Computed values

r2SCAN gives Ta3B [P4/mbm] a volume of 14.8 Å³ per atom. r2SCAN predicts that LiAgPb2Cl6 [R3] has a volume of 26.5 Å³ per atom. r2SCAN predicts that Na2Rh2TiO6 [C2/m] has a volume of 11.6 Å³ per atom. PET-OMat-S+D3(BJ) (machine-learned potential) gives YAgSe2 [P-421m] a volume of 23.5 Å³ per atom. PET-OMat-S (machine-learned potential) gives LaZn3Al [I4mm] (uniaxially strained by -0.8% along [110]) a volume of 20.1 Å³ per atom. r2SCAN gives Ni4PtCu4 [I4/mmm] a volume of 11.5 Å³ per atom. HSE06 predicts that Pd2PtAs [I-4] has a volume of 15.3 Å³ per atom. r²SCAN-L gives ZrV2C2 [R-3m] a volume of 11.9 Å³ per atom. LDA gives ScZrRu2 [Fm-3m] a volume of 15.9 Å³ per atom. HSE06 gives Cs5AuAsP [R3m] a volume of 39.7 Å³ per atom. r²SCAN+rVV10 predicts that Li2Mg[B6O7(OH)6]2·2H2O [P-1] has a volume of 8.5 Å³ per atom. MACE-MPA-0 (machine-learned potential) predicts that InAl4SbAs4 [Imm2] has a volume of 25.7 Å³ per atom. PET-OMat-S (machine-learned potential) gives In2GaP3 [P3m1] (-1.5% biaxial strain parallel to (0001)) a volume of 24.0 Å³ per atom. HSE06 gives RbAgCu2H4 [F-43m] a volume of 13.4 Å³ per atom. r2SCAN gives Ti3Ag2Al [P4/mmm] a volume of 16.5 Å³ per atom. r2SCAN gives NiRhTe [F-43m] a volume of 17.6 Å³ per atom. r²SCAN+rVV10 predicts that KBiTe2 [R-3m] has a volume of 36.4 Å³ per atom. r2SCAN gives Ag2BeSnS4 [I-42m] a volume of 21.1 Å³ per atom. SevenNet-0 (machine-learned potential) predicts that CuAgHgSnTe4 [I-4] has a volume of 33.0 Å³ per atom. MS2 gives Sr2TeH2 [I4/mmm] a volume of 22.6 Å³ per atom. r2SCAN predicts that rhombohedral BFO (uniaxially strained by -1.5% along [0001]) has a volume of 12.3 Å³ per atom. Measurements on unstrained BiFeO3 (R3c) find a volume of 12.47 Å³/atom (295 K, diffraction). r²SCAN+rVV10 gives Rb4AtBr3 [Cmmm] a volume of 43.1 Å³ per atom. AM05 predicts that HgZn2CdSSe3 [Cm] has a volume of 24.7 Å³ per atom. HSE06 predicts that SnGeSi [C2/m] (-2.4% biaxial strain in the (100) plane) has a volume of 24.5 Å³ per atom. LDA gives MoO3-II [P21/m] a volume of 11.8 Å³ per atom. Experimentally, MoO3 (Pnma) has a volume of 12.69 Å³/atom (diffraction). HSE06 predicts that Ga4TaNb3O16 [C2] has a volume of 10.6 Å³ per atom. r2SCAN predicts that Mg5NbIr6 [Immm] has a volume of 14.9 Å³ per atom. r2SCAN predicts that BaAlBO3F2 [P63/m] (pressure: 4 GPa) has a volume of 11.5 Å³ per atom. Experimentally, BaAlBO3F2 (P63/m) at ambient pressure has a volume of 12.12 Å³/atom (diffraction). r2SCAN gives Li4MgZn12Al12 [I-43m] a volume of 15.3 Å³ per atom. rev-vdW-DF2 predicts that C20H8N2S4 [P21] (pressure: 3 GPa) has a volume of 10.4 Å³ per atom. As measured, C20H8N2S4 (P21) at ambient pressure has a volume of 12.16 Å³/atom (298 K, diffraction). r2SCAN predicts that Y3PbC [Pm-3m] has a volume of 23.6 Å³ per atom. r2SCAN predicts that Y6Si2PTe3 [C2/m] has a volume of 27.0 Å³ per atom.